Calculated properties

[DFT (r2SCAN)] tetragonal InPt2SnSr (space group P4/nmm, no. 129): theoretical E_g^SOC = 0.00 eV
[hybrid DFT (HSE06)] monoclinic P2PtRb3 (space group C2/c, no. 15): theoretical E_g^SOC = 0.00 eV
[DFT (r2SCAN)] Pd14AgAu (space group Amm2): theoretical E_g^SOC = 0.00 eV
[r2SCANh] triclinic Be6Cd27Ga2S35 (space group P1, no. 1): theoretical E_g^SOC = 0.95 eV, theoretical density = 4.52 g/cm³, energy relative to competing phases = 52 meV/atom
[hybrid DFT (HSE06)] rhombohedral Bi15O56YZr16 (space group R-3m, no. 166): theoretical E_g^SOC = 3.34 eV
[hybrid DFT (HSE06)] CuAl0.75In0.25Se2 (space group I-42d, no. 122), randomly substituted solid solution: theoretical E_g^SOC = 1.75 eV, theoretical bowing parameter b of the energy gap = 0.69 eV
[DFT (r2SCAN)] rhombohedral Ir3RhY2 (space group R-3m, no. 166): theoretical E_g^SOC = 0.00 eV
[r2SCAN+rVV10] monoclinic AsSnTe2Y4 (space group P2/m, no. 10): theoretical E_g^SOC = 0.00 eV
[r2SCAN+rVV10] tetragonal Bi3Ca5O (space group I4/mcm, no. 140): theoretical E_g^SOC = 0.00 eV
[DFT (r2SCAN)] Hf4Nb2C3S3 (space group C2/c): theoretical E_g^SOC = 0.00 eV
[DFT (r2SCAN)] Rb3Au7 (space group Cmmm): theoretical E_g^SOC = 0.00 eV
[hybrid DFT (HSE06)] rhombohedral Li4Nb3O12Ta (space group R3, no. 146): theoretical E_g^SOC = 5.07 eV, theoretical density = 5.36 g/cm³, energy relative to competing phases = 2 meV/atom; vs experimental value: LiNb0.75Ta0.25O3 (alloy, R3c): band gap = 4.1 eV (diffuse reflectance)
[hybrid DFT (HSE06)] rhombohedral Pd3Te2 (space group R32, no. 155): theoretical E_g^SOC = 0.00 eV
[hybrid DFT (HSE06)] trigonal ordered Mg0.125Cd0.875O (space group P3m1, no. 156): theoretical E_g^SOC = 1.43 eV, theoretical density = 6.22 g/cm³, energy relative to competing phases = 33 meV/atom
[DFT (r2SCAN)] orthorhombic NbPdPt (space group Imm2, no. 44): theoretical E_g^SOC = 0.00 eV
[hybrid DFT (HSE06)] Cs2Cu2ThS4 (space group C2/m): theoretical E_g^SOC = 2.09 eV, energy relative to competing phases = 26 meV/atom